Simulation summary

formula; space group; case; functional; remark; result; lab value
Rb2PdI2Cl4; I4/mmm, #139; -; r2SCAN+rVV10 shifted to the HSE06 gap; -; "E_onset (direct absorption, α = 10/μm) 1.70 eV; photovoltaic efficiency limit of a 0.5 μm film from direct optical transitions 23.0 %"; -
Ca2ZnNi2; Immm, #71; +0.8% biaxial strain in the (100) plane; HSEsol; -; wavenumber of the lowest-lying optical phonon at the Brillouin zone centre (negative if imaginary) 99.98 1/cm; -
chalcopyrite AgGaSe2; I-42d; -; B3LYP; -; "elastic modulus C33 60.5 GPa; elastic modulus C44 26.2 GPa; elastic modulus C66 26.7 GPa"; C33 70.7 GPa (inelastic neutron scattering), C44 21.2 GPa (inelastic neutron scattering), C66 24.7 GPa (inelastic neutron scattering)
BaCa2(PO4)2; R-3, #148; -; HSE06; -; "theoretical minimum direct energy gap 7.79 eV; bandgap calculated with spin–orbit coupling (SOC) 7.53 eV"; -
lanthanum(0001) (P63/mmc) contact to scandium(III) sulfide (001) (Fddd); -; -; r2SCAN+rVV10 with HSE06 band edges; this method failed a lab check: a barrier's change between two metals on one substrate; "n-type SBH 0.21 eV; p-type SBH 1.72 eV"; -
V5RhSi2; P-4m2, #115; -; r2SCAN; -; theoretical band-gap energy 0.00 eV; -
MgCdZn2Se4; I-42m, #121; -; vdW-DF2; -; electron effective mass m* 0.08 m_e; -
celestine (strontium sulfate); Pnma, #62; -; r2SCAN; -; ΔH_f -2.40 eV atom⁻¹; formation enthalpy -1453.1 kJ/mol (298 K)